Simulation summary

GGA-PBEsol predicts that Pb₂Mg₅S₄Se₃ (space group #160) has an E_form of -1.0 eV atom⁻¹.
r2SCAN+rVV10 predicts that TiTeSe (space group #11) has a single-crystal elastic constant C11 of 92.0 GPa, a single-crystal elastic constant C12 of 23.6 GPa, a single-crystal elastic constant C13 of 12.9 GPa, a single-crystal elastic constant C22 of 91.1 GPa, a single-crystal elastic constant C23 of 12.8 GPa and a single-crystal elastic constant C33 of 28.0 GPa.
an estimate of Ce³⁺'s light (r2SCAN+U ΔSCF and a learned potential's force constants) gives LuAlO3 (space group Pnma) an estimated Ce³⁺ Stokes shift of 0.49 eV and an estimated PL linewidth of each Ce(III) doublet component at T = 300 K of 281 meV.
r2SCAN+rVV10 shifted to the HSE06 gap gives C₁₂H₁₂FeN₁₀O₂ (space group #14) a direct absorption onset at α = 1 μm⁻¹ of 2.95 eV, a computed E_onset − Eg of 0.01 eV, a direct absorption onset at α = 10 μm⁻¹ of 3.05 eV, a direct absorption coefficient at 589 nm of 0.00 per μm and a maximum theoretical PV efficiency for a 0.5-micrometer-thick absorber (direct absorption only) of 4.8 %.
HSE gives MgTiCu₄ (space group #216) a V/N of 14 Å^3/atom.
HSE gives GeSiS3 (space group P21/c) a computed minimum direct energy gap of 2.90 eV and a computed band gap including spin-orbit coupling of 2.89 eV.
r2SCAN+rVV10 shifted to the HSE06 gap gives K₂Y₂TeS₆ (space group #12) a refractive index at 589 nm normal to the ab plane of 2.50, an index of refraction for a-polarized light (589 nm) of 2.85 and a refractive index along the b axis at 589 nm of 2.87.
r²SCAN predicts that InB₃P₄ (space group #8) has a computed electronic band gap of 0.0 eV.
r²SCAN gives Ti3C2Ge (space group P63/mmc) (-1.6% biaxial strain in the (0001) plane) an intrinsic resistivity at 300 K of 17 micro-ohm cm. In the lab, unstrained Ti3C2Ge (MAX phase, P63/mmc) shows a resistivity of 28 μΩ cm (300 K, residual resistivity ratio 5.6).
HSE gives KMg₄Sb₃ (space group #123) (at 2 GPa) (remark: without LO-TO splitting) a highest optical phonon frequency at Γ of 291 cm-1.
r2SCAN with HSE06 band edges gives Ti₃Pt₅/ZnO (101̄0) (remark: this method failed its lab check) an n-type barrier height of -0.18 eV and a p-type barrier height of 2.67 eV.
HSE gives MgHg3S4 (space group P-43m) a computed electronic band gap of 1.4 eV.
r2SCAN+rVV10 predicts that C₇H₇BrN₂O (space group #4) has an energy above the hull (EAH) of 225 meV per atom, an atomisation energy per atom of 4.88 eV atom⁻¹ and a calculated density of 1.91 g/cc.
r²SCAN predicts that Rb₅Ni₂O₄ (space group #2) has a Rb 4p orbital occupancy per atom of 5.9, a normalized first moment of the occupied Rb 4p projected density of states about the VBM of -12.45 eV, a Ni 3d orbital occupancy per atom of 8.4, a normalized first moment of the occupied Ni 3d projected density of states about the VBM of -2.66 eV, an O 2p orbital occupancy per atom of 5.2 and a normalized first moment of the occupied O 2p projected density of states about the VBM of -3.61 eV.
rVV10 predicts that HfMo₂O₈ (hafnium molybdate) (space group #164) (remark: doubtful: it relaxed to a cell whose proportions differ from the given one's by over 8%) has an electron band mass of 0.93 m0.
r²SCAN gives HfCr₄Al (space group #216) a volume-specific absorption cross-section σ_abs/V of a small sphere in H₂O (400–700 nm) of 12 μm²/μm³ and a volume-specific absorption cross-section σ_abs/V of a small sphere in H₂O (700–1350 nm) of 4.7 μm²/μm³.
r2SCAN+U predicts that ordered CeBr₀.₅Cl₂.₅ (space group #6) has a μ_0M_s of 0.11 T.
r²SCAN gives Zr2Rh5GaB2 (space group P4/mbm) a CIE 1976 lightness of 76, a CIE 1976 a* coordinate of 1, a color parameter b* of 6 and a CIELAB chroma C* of 6.
optB88-vdW predicts that IrGe (space group #186) has a V/N of 21 Å^3/atom. Experiment gives IrGe (Pnma) a volume of 15.37 Å³/atom (diffraction).
r²SCAN predicts that HgIn₈ (space group #139) has a R(450 nm) of 88 %, a R(550 nm) of 88 %, a R(633 nm) of 89 % and a R(650 nm) of 88 %.
r²SCAN gives the Nb₂FeOsSb₂ (112) surface (space group #115) (spin-paired calculation) a γ_surf of 2.1 J m⁻².
HSE gives Ti₃Cu₂Zn (space group #123) an electronic DOS in a window of about ±0.2 eV centered on the Fermi energy of 0.471 states/eV per atom, a spin polarization P close to the Fermi level of 9.16 % and a largest atomic spin magnetic moment of 0.898 μ_B.
HSE predicts that MgZnGeO₄ (space group #91) has a computed electronic band gap of 4.7 eV.
r2SCAN50 predicts that wurtzite aluminum phosphide (space group #186) (+1.6% (0001) biaxial strain) has a computed Eg^dir of 5.216 eV. Experiment gives unstrained AlP (zincblende, F-43m) a smallest direct gap of 3.62 eV (298 K).
MACE-MPA-0 (machine-learned potential) gives Ru2IrSi3 (space group P4/mmm) a bulk elastic modulus of 303 GPa.
r2SCAN+rVV10 gives YCBr (space group C2/m) (remark: metallic, and in good metals electrons carry most of the heat) a B/G ratio of 1.87, a longitudinal speed of sound of 3.55 km s⁻¹, a transverse sound velocity of 1.98 km s⁻¹, a Debye-averaged speed of sound of 2.21 km s⁻¹, a Debye temperature of 237 K and a lower limit of lattice thermal conductivity of 0.54 W/(m K).
r²SCAN predicts that Ag4Te (space group I4/m) has an interband ε2 averaged over 800–2500 nm of 31.
r²SCAN predicts that BaAu₂Sn₂ (space group #139) has a Ba-5d N(EF) per eV per Ba atom of 0.46, an Au-5d N(EF) per eV per Au atom of 0.094, a Sn-5s N(EF) per eV per Sn atom of 0.048 and a Sn-5p N(EF) per eV per Sn atom of 0.44.
r2SCAN+rVV10 predicts that Ga(NO₂)(NO₃)₄ (space group #5) has a calculated density of 2.49 g/cc, an E_hull (compound itself excluded from the hull) of -10 meV per atom and an atomisation energy per atom of 3.81 eV atom⁻¹.
r²SCAN gives Pr₂Cu₅Al₅ (space group #47) a width of the hyperbolic energy window of 0.00 eV, a C*ab of 2, a lightness index L* of 75, a redness (a*) of 2, a b* (yellowness/blueness) of -1 and a lowest principal plasma energy of 3.46 eV.
HSE gives Zr₂C (dizirconium carbide) (space group #164) a lowest q = 0 optical phonon frequency ν_opt (minus sign if imaginary) of 180.9 cm-1.
r²SCAN gives CaY₂Al (space group #123) an imaginary part of the interband dielectric function at 3 eV of 8.6 and an imaginary part of the interband dielectric function at 5 eV of 4.2.